Computed values

r2SCAN gives Y2SiAs (Cmcm) a V/N of 23.4 Å3/atom. r2SCAN predicts that Mg2AlB4O (P-3m1) has a V/N of 9.0 Å3/atom. MACE-MPA-0 (machine-learned potential) gives the Ti-Ir compound Ti3Ir (Immm) a V/N of 15.7 Å3/atom. Measurements on Ti3Ir (Pm-3n) find a volume of 15.71 Å³/atom (diffraction). r2SCAN+rVV10 predicts that a chemically disordered alloy of Ge0.75Cd0.25Se (Pnma) (remark: The cell didn't keep the structure that is given, since its atoms moved up to 2.6 Å from their sites and it was strained by 11%, so its values are those of a distorted form) has a V/N of 24.6 Å3/atom. HSE06 gives SrMgZnF6 (strontium magnesium zinc fluoride) (P312) (-1% equibiaxial strain in (0001)) a V/N of 14.0 Å3/atom. PET-OMAD-S (machine-learned potential) gives HfCoSi (hafnium cobalt silicide) (Pnma) a V/N of 14.1 Å3/atom. r2SCAN+rVV10 predicts that HfZrBiSb (hafnium zirconium bismuth antimonide) (P-6m2) has a V/N of 25.1 Å3/atom. r2SCAN+rVV10 gives C9H5ClCrO3 (P212121) a V/N of 11.6 Å3/atom. PET-MAD-S 1.6 (machine-learned potential) predicts that Cu2CdSnS2Se2 (C2) has a V/N of 22.8 Å3/atom. r2SCAN gives CuPtAsO6 (P-31c) a V/N of 10.1 Å3/atom. PET-MAD-S 1.6 (machine-learned potential) gives trizinc diantimonide (C2/m) (-2.4% equibiaxial strain in (010)) a V/N of 24.4 Å3/atom. r2SCAN predicts that TiNb5Ru10B4 (titanium niobium ruthenium boride) (P4/m) has a V/N of 13.1 Å3/atom.